Within r2SCAN+rVV10, CrTa2Te6 (space group P-1) is found to have a cell volume per atom of 28 Å³ per atom.

Within r2SCAN meta-GGA, MgCu2-type NpNi2 is found to have a cell volume per atom of 15 Å³ per atom. Experimentally, it has a volume of 14.90 Å³/atom (diffraction).

HgIn2Ga2As4S (space group R3m) was studied in r2SCAN+rVV10, where its cell volume per atom equals 25 Å³ per atom.

NaCeTeS (space group R3m) was studied in r2SCAN+rVV10, where its cell volume per atom equals 29 Å³ per atom.

Mo2ZrVSe8 (space group Pmm2) was studied in r2SCAN+D3(BJ), where its cell volume per atom equals 21 Å³ per atom.

Gd2Cu(SO4)2(TeO3)2 (space group P-1) was studied in r2SCAN+U, where its cell volume per atom equals 14 Å³ per atom. As measured, it has a volume of 13.49 Å³/atom (100 K, diffraction).

Ruddlesden-Popper Ba2SnO4 (+4.5% [100] uniaxial strain) was studied in DFT (PBEsol), where its cell volume per atom equals 17 Å³ per atom. Measurements on unstrained Ba2SnO4 (I4/mmm) find a volume of 16.17 Å³/atom (diffraction).

Within DFT (PBEsol), AgGaSe2 (space group P42/m) is found to have a cell volume per atom of 30 Å³ per atom. When AgGaSe2 (I-42d) is measured, the volume is 24.42 Å³/atom (diffraction).

LaCuZrN2 (space group P21/m) was studied in r2SCAN meta-GGA, where its cell volume per atom equals 14 Å³ per atom.

In2Al3P2Sb3 (space group R3m) was studied in CAM-B3LYP, where its cell volume per atom equals 28 Å³ per atom.

SrCaMgAsSb (space group Cmc21) was studied in PET-OMat-S (machine-learned potential), where its cell volume per atom equals 30 Å³ per atom.

Within r2SCAN meta-GGA, ThPtP (space group P-6m2) is found to have a cell volume per atom of 20 Å³ per atom.

RbK2AgO2 (space group Pnnm) was studied in r2SCAN meta-GGA, where its cell volume per atom equals 23 Å³ per atom.

Within DFT (PBEsol), NbCoSi (space group F-43m) is found to have a cell volume per atom of 14 Å³ per atom.

Sr2SeH2 (space group I4/mmm) was studied in MS2, where its cell volume per atom equals 20 Å³ per atom.

Within r2SCAN+rVV10, RbBiGeS4 (space group P21/c) is found to have a cell volume per atom of 27 Å³ per atom. Experiment gives RbBiGeS4 (P21/c) a volume of 27.41 Å³/atom (153 K, diffraction).

Within DFT (PBEsol), In2GaAlSb2As2 (space group Cm) ((4,4) superlattice) is found to have a cell volume per atom of 28 Å³ per atom.

Within r2SCAN+rVV10, BaNi2 (space group P21/m) is found to have a cell volume per atom of 28 Å³ per atom.

Within SevenNet-l3i5 (machine-learned potential), K2MgGeO4 (space group I-4) is found to have a cell volume per atom of 16 Å³ per atom.

VWB2 (space group Amm2) (at 10 GPa) was studied in HSE06 hybrid DFT, where its cell volume per atom equals 9 Å³ per atom.

Within r2SCAN meta-GGA, CsTaNiS3 (space group P21/m) is found to have a cell volume per atom of 23 Å³ per atom.

Within r2SCAN meta-GGA, La3Cu2AmO8 (space group P4mm) is found to have a cell volume per atom of 14 Å³ per atom.

Cu6Fe2ZrS8 (space group P-4m2) was studied in DFT (PBEsol) (remark: not the ground state), where its cell volume per atom equals 17 Å³ per atom.

Within PET-MAD-S 1.6 (machine-learned potential), CdAlH5 (space group Immm) is found to have a cell volume per atom of 10 Å³ per atom.

Within MS-PBEl, alpha-MoB2 (space group P6/mmm) is found to have a cell volume per atom of 9 Å³ per atom. When MoB2 (P6/mmm) is measured, the volume is 8.27 Å³/atom (diffraction).

Within DFT (PBEsol), MgTe (space group P42/mnm) is found to have a cell volume per atom of 35 Å³ per atom. In the lab, MgTe (P63mc) shows a volume of 32.42 Å³/atom (diffraction).

Cs2ZrSnTe4 (space group P2/c) was studied in r2SCAN+rVV10, where its cell volume per atom equals 38 Å³ per atom.

HfMo3Ga2C2 (space group P3m1) was studied in r2SCAN meta-GGA, where its cell volume per atom equals 14 Å³ per atom.

Within PET-OMat-S (machine-learned potential), Au9CuAg2 (space group Cmmm) (under 8 GPa) is found to have a cell volume per atom of 16 Å³ per atom.

Within r2SCAN+rVV10, K2LiCoH6 (space group P-3m1) is found to have a cell volume per atom of 12 Å³ per atom.

Bi2ScS4Br (space group C2/m) was studied in r2SCAN+rVV10, where its cell volume per atom equals 24 Å³ per atom.

Within HSE06 hybrid DFT, Au4Cu3 (space group I4/mmm) (remark: doubtful: it relaxed to a cell whose proportions differ from the given one's by over 8%) is found to have a cell volume per atom of 15 Å³ per atom.